| Crystal | Space group | Case | Method | Remark | Result | experimental value |
|---|---|---|---|---|---|---|
| In₃Te | Imm2 | - | r2SCAN+rVV10 | - | imaginary part of the dielectric constant due to interband transitions at 3 eV 14; imaginary part of the dielectric constant due to interband transitions at 5 eV 4.4 | - |
| BaLa₂TeO₇ | P2₁/c | - | r²SCAN | - | bulk modulus 94 GPa | - |
| Sr₂Zn₃O₅ | Immm | hole carriers | r2SCAN + spin-orbit coupling | The undoped crystal's own electrons and holes change the coefficient by 10 μV/K or more up to 10¹⁸ per cm³ at 900 K, and the second set's often at heavier doping and lower temperature too. Those values hang on the gap, and on giving electrons and holes the same relaxation time. r2SCAN usually makes a gap too narrow. HSE06 gives these bands a gap of 2.01 eV | maximum power factor per unit relaxation time (PF/τ) at 300 K 14 ×10¹⁰ W/(m K² s); maximum power factor per unit relaxation time (PF/τ) at 600 K 26 ×10¹⁰ W/(m K² s); maximum power factor per unit relaxation time (PF/τ) at 900 K 37 ×10¹⁰ W/(m K² s) | - |
| MgHf2Zr3 | P4/mmm | - | r²SCAN | - | average Bader volume of Mg 11.7 Å^3; average Bader volume of Hf 23.7 Å^3; average Bader volume of Zr 26.3 Å^3 | - |
| TlAgNpCl6 | P-31c | - | r2SCAN+U | - | opposite-spin valence band edge below the VBM 0.04 eV; width of the fully spin-polarized energy window above the CBM 0.69 eV | - |
| Fe₇Al₂ | P3̄m1 | (0001) plane strained biaxially by +3.6%, remaining dimensions unchanged | MACE-MPA-0 (machine-learned potential) | - | frequency of the lowest Γ-point optical mode (negative values denote imaginary frequencies) 111.0 cm^-1 | - |
| LaRhGeN | P4/nmm | - | r²SCAN | - | colour parameter L* 63; color coordinate a* -1; CIELAB b* (+ yellow, − blue) -6; chroma in the CIE L*a*b* colour space 6 | - |
| ZnVAsO6 | P-31c | - | r²SCAN | - | ΔE_hull 81 meV/atom; crystal binding energy relative to isolated atoms 4.69 eV per atom; density 5.27 g/cc | - |
| CsZnBr₃ | C2/m | - | r²SCAN | - | effective mass of electrons 0.38 mₑ | - |
| TaIrSi | Pnma | - | r2SCAN + spin-orbit coupling | The undoped crystal's own electrons and holes change the coefficient by 10 μV/K or more up to 10²¹ per cm³ at 300 K, up to 10²¹ at 600 K and up to 10²¹ at 900 K, and the second set's often at heavier doping and lower temperature too. Those values, of which some even have their sign reversed, hang on the overlap, and on giving electrons and holes the same relaxation time. HSE06 gives these bands no gap | thermopower of the undoped material at 300 K assuming DOS-proportional scattering -3 μV K⁻¹; thermopower of the undoped material at 600 K assuming DOS-proportional scattering -8 μV K⁻¹; thermopower of the undoped material at 900 K assuming DOS-proportional scattering -9 μV K⁻¹ | - |
| Ti₇Ga₂ | P3̄m1 | - | r²SCAN | - | bulk modulus 109 GPa | - |
| LiNd₂HO₃ | Immm | - | r²SCAN | - | RMS atomic displacement (Li, a axis, 298 K) 0.083 Å; root mean square displacement (RMSD) of Li along the crystallographic b axis at 298 K 0.073 Å; u_rms,∥c(Li, 298 K) 0.173 Å; RMS atomic displacement (Nd, a axis, 298 K) 0.062 Å; root mean square displacement (RMSD) of Nd along the crystallographic b axis at 298 K 0.071 Å; u_rms,∥c(Nd, 298 K) 0.057 Å | - |
| SrCa5Mg4 | P4/mmm | - | r²SCAN | - | imaginary part of the dielectric constant due to interband transitions at 3 eV 4.7; imaginary part of the dielectric constant due to interband transitions at 5 eV 2.1 | - |
| Mg₄RuAg₃ | P4/mmm | - | r²SCAN | - | density 6.319 g/cc; average nearest-neighbour interatomic distance 2.791 Å; lattice parameter a 3.227 Å; c lattice constant 13.17 Å; first-shell ⟨d⟩ at the Mg site 2.985 Å | - |
| Fe3C-type Pt₃Si | - | - | r2SCAN + spin-orbit coupling | The undoped crystal's own electrons and holes change the coefficient by 10 μV/K or more up to 10²¹ per cm³ at 300 K, up to 10²¹ at 600 K and up to 10²¹ at 900 K, and the second set's often at heavier doping and lower temperature too. Those values hang on the overlap, and on giving electrons and holes the same relaxation time | intrinsic Seebeck coefficient along the a axis at 300 K 3 μV K⁻¹; intrinsic Seebeck coefficient along the a axis at 600 K -4 μV K⁻¹; intrinsic Seebeck coefficient along the a axis at 900 K -13 μV K⁻¹; undoped b-axis Seebeck coefficient at 300 K 6 μV K⁻¹; undoped b-axis Seebeck coefficient at 600 K 13 μV K⁻¹; undoped b-axis Seebeck coefficient at 900 K 15 μV K⁻¹ | - |
| CaZnGa₄ | Cmcm | - | r²SCAN | - | Fermi-level density of states 0.30 per eV per atom | - |
| AgCuTl2S4 | I-42m | - | GGA-PBEsol | - | polycrystalline shear modulus in the Voigt-Reuss-Hill approximation 17.94 GPa; modulus of elasticity (Hill average) 49.08 GPa; single-crystal elastic constant C11 77.18 GPa; single-crystal elastic constant C12 56.09 GPa; single-crystal elastic constant C13 55.12 GPa; single-crystal elastic constant C33 72.49 GPa | - |
| Mn₄Al₁₃Si₄ | F4̄3m | - | r²SCAN | - | √⟨u²⟩ per Cartesian component for Mn at 0 K 0.038 Å; √⟨u²⟩ per Cartesian component for Al at 0 K 0.054 Å; √⟨u²⟩ per Cartesian component for Si at 0 K 0.048 Å | - |
| FeTaNbO₆ | P4₂nm | - | r2SCAN+U | - | O 2p orbital occupancy per atom 4.9; occupied O 2p band center relative to the valence band maximum -3.97 eV | - |
| MgInAlTe4 | I-4 | at 600 K | r2SCAN+rVV10 | - | intragrain lattice thermal conductivity along a for a grain size of 100 nm 1.1 W/mK; lattice contribution to the thermal conductivity along b within one grain of size 100 nm 1.1 W/mK; intragrain lattice thermal conductivity along c for a grain size of 100 nm 1.2 W/mK | - |
| Ca6GeO8 | Fm-3m | at 600 K | r²SCAN | - | force from third-order IFCs as % of that from second-order IFCs at classical thermal displacements 22; percentage contribution of four-phonon processes to the scattering of heat-carrying phonons 7; wave-like tunneling share of κL in percent 16 | - |
| bixbyite scandium sesquioxide | - | electrons in the conduction band | r2SCAN + spin-orbit coupling | - | maximum power factor per unit relaxation time (PF/τ) at 300 K 4.4 ×10¹⁰ W/(m K² s); maximum power factor per unit relaxation time (PF/τ) at 600 K 12 ×10¹⁰ W/(m K² s); maximum power factor per unit relaxation time (PF/τ) at 900 K 18 ×10¹⁰ W/(m K² s) | - |
| yttrium trichloride | C2/m | - | revTPSS | - | lattice parameter a 6.975 Å; b-axis length 12.080 Å; c lattice constant 7.776 Å; β 107.34 ° | a = 6.92, b = 11.94, c = 6.44 Å (diffraction, on the paper's own axes) |
| InAl₂AsP₂ | P3m1 | - | LDA | - | frequency of the lowest Γ-point optical mode (negative values denote imaginary frequencies) 56.15 cm^-1 | - |